First-principles data

formula & symmetry & case & theory & remark & result & lab value \\
\hline
SbCl5 & P21/c, No. 14 & - & HSE06+D3 & - & theoretical E_g^dir 3.165 eV; m_h* (harmonic average over directions) 2.852 m0 & - \\
Mo2VReTe8 & Imm2, No. 44 & biaxially strained by +1% in the (010) plane & evGW@r2SCAN & - & theoretical E_g^dir 1.135 eV & - \\
Pb5ZnSe5Te & P3 & - & ωB97X & - & theoretical E_g^dir 5.609 eV & - \\
SnGeO4 (100) surface & I41md, No. 109 & 9.8 Å thin film & HISS & - & theoretical E_g^dir 3.563 eV & - \\
Sr2ScNbO6 & R-3, No. 148 & constrained to the Sr2ScBiO6 lattice & r2SCAN+D3(BJ)-ATM & - & theoretical E_g^dir 3.488 eV & - \\
K2PtSe2 & Immm, No. 71 & [100]–[010] shear strain: +1.5% & HSE06 hybrid DFT & - & theoretical E_g^dir 2.613 eV & - \\
AuTaF6 & P42/mcm, No. 132 & - & HSE06 hybrid DFT & - & theoretical E_g^dir 3.631 eV & - \\
Tl3WO3F3 & R3 & - & TASK & - & theoretical E_g^dir 5.028 eV & - \\
TeAsBr & P63mc, No. 186 & - & DD-r2SCANH & - & theoretical E_g^dir 1.585 eV & - \\
GaAl3N3P & Cm, No. 8 & biaxially strained by +1.5% in the (010) plane & HISS & doubtful & theoretical E_g^dir 0.907 eV & - \\
PbSnO3 & Pnma, No. 62 & - & DFT-LDA & - & theoretical E_g^dir 1.617 eV & PbSnO3 (Fd-3m): band gap 2.8 eV (powder, UV-vis diffuse reflectance) \\
CuAu-type CuInS2 & - & - & HSE06 hybrid DFT & - & theoretical E_g^dir 1.211 eV & CuInS2 (chalcopyrite, I-42d): band gap 1.53 eV (300 K) \\